Computed values

We ran r²SCAN with hybrid band edges on amorphous Hf0.8Zr0.2O2 on GaN (remark: a learned potential made the glass) and found that its VBO (GaN relative to Hf0.8Zr0.2O2) is 1.138 eV.
We ran r²SCAN+rVV10 on KTbGeS4 (space group P21) and found that its atomic volume is 24.9 Å³ per atom. In the lab, it shows a volume of 25.19 Å³/atom (298 K, diffraction).
When C14H6N2O4 (space group P-1) is calculated with r²SCAN+rVV10, the occupation n_2p per C atom is 2.5, the carbon 2p band centre (filled states only, valence band top at zero) is -5.07 eV, the occupation n_1s per H atom is 0.6, the hydrogen 1s band centre (filled states only, valence band top at zero) is -6.00 eV, the occupation n_2p per O atom is 4.6 and the oxygen 2p band centre (filled states only, valence band top at zero) is -3.01 eV.
When NbFeRuPt (space group Pmmm) is calculated with r2SCAN, the second-order elastic constant C11 is 378 GPa, the second-order elastic constant C12 is 208 GPa, the second-order elastic constant C13 is 176 GPa, the second-order elastic constant C22 is 320 GPa, the second-order elastic constant C23 is 176 GPa and the second-order elastic constant C33 is 328 GPa.
When conduction electrons in Ba3Ag2Te4 (space group C2/m) is calculated with HSE06 + SOC, the thermoelectric power (TEP) at 300 K with doping of 1e+18 per cubic centimetre is -451 μV/K, the thermoelectric power (TEP) at 300 K with doping of 1e+19 per cubic centimetre is -259 μV/K, the thermoelectric power (TEP) at 300 K with doping of 1e+20 per cubic centimetre is -105 μV/K and the thermoelectric power (TEP) at 300 K with doping of 1e+21 per cubic centimetre is -24 μV/K.
When MgY2SiN4 (space group I-42m) is calculated with r2SCAN, the direction-averaged hole mass mh (harmonic mean) is 1.555 m₀, the arithmetic mean of the Voigt and Reuss shear moduli is 35.74 GPa, the modulus of elasticity (Hill average) is 98.10 GPa, the stiffness matrix element C11 is 188.5 GPa and the stiffness matrix element C12 is 95.71 GPa.
When CrPTe (space group P213) is calculated with r2SCAN, the CBM effective mass is 2.10 m₀.
We ran r2SCAN on YAl7N8 (space group Cm) (600 K) and found that its lattice thermal conductivity κL in the a direction is 17 W m⁻¹ K⁻¹, its κL,b is 19 W m⁻¹ K⁻¹ and its c-axis lattice thermal conductivity is 18 W m⁻¹ K⁻¹.